Calculated properties

Formula, Space group, Case, Method, Remark, Result, experimental value
tetragonal barium dysprosium palladium oxide BaDy₂PdO₅, #127, electron carriers, r²SCAN with spin–orbit coupling, -, Seebeck coefficient at 600 K (doping 1e+18 per cm³) -798 μV/K; Seebeck coefficient at 600 K (doping 1e+19 per cm³) -599 μV/K; Seebeck coefficient at 600 K (doping 1e+20 per cm³) -401 μV/K; Seebeck coefficient at 600 K (doping 1e+21 per cm³) -202 μV/K, -
trigonal Ca₃P₆O₆N₈, #147, -, DFT-r2SCAN, -, elastic constant (C11) 189 GPa; elastic constant (C12) 85.8 GPa; elastic constant (C13) 41.4 GPa; elastic constant (C33) 160 GPa; elastic constant (C44) 34.8 GPa; elastic constant (C14) 22.4 GPa, -
orthorhombic silicon(IV) selenide (SiSe₂), #72, at 4 GPa, SevenNet-l3i5+D3(BJ) (machine-learned potential), doubtful: it relaxed to a cell whose proportions differ from the given one's by over 8%, volume 22.6 Å³ per atom, SiSe2 (Ibam) at ambient pressure: volume 28.28 Å³/atom (diffraction)
tetragonal silver indium selenide AgIn₅Se₈, #111, "Se_In defect, site 4m at 0 0.5 0.25, in the growth that favours it most", r²SCAN+rVV10 with HSE06 band edges, -, formation energy with Fermi level in mid gap 1.35 eV, -